Computed values

[r2SCAN+U] lead manganite (Pm-3m): real relative permittivity (n² − k²) at 633 nm = 3.0, imaginary part of the relative permittivity at 633 nm = 2.6
[the RPA on the volume (on r2SCAN's orbitals)] cubic strontium cobaltite: RPA equilibrium volume = 11.13 Å^3/atom [experiment: volume = 11.23 Å³/atom (diffraction)]
[HSE06] MgCa2Li4Si2N6 (C2/m), N vacancy defect (Vac_N), 8j site at (0.18, 0.14, 0.25) (remark: further charges may be stable): (2+/3+) level relative to the valence band maximum = 0.45 eV, (2+/3+) level's depth below the conduction band minimum = 4.14 eV, (+/2+) level relative to the valence band maximum = 0.91 eV, (+/2+) level's depth below the conduction band minimum = 3.68 eV, (0/+) level relative to the valence band maximum = 3.67 eV, (0/+) level's depth below the conduction band minimum = 0.92 eV
[r²SCAN] Sn5Ni6Sc3 (Immm): B0 = 119 GPa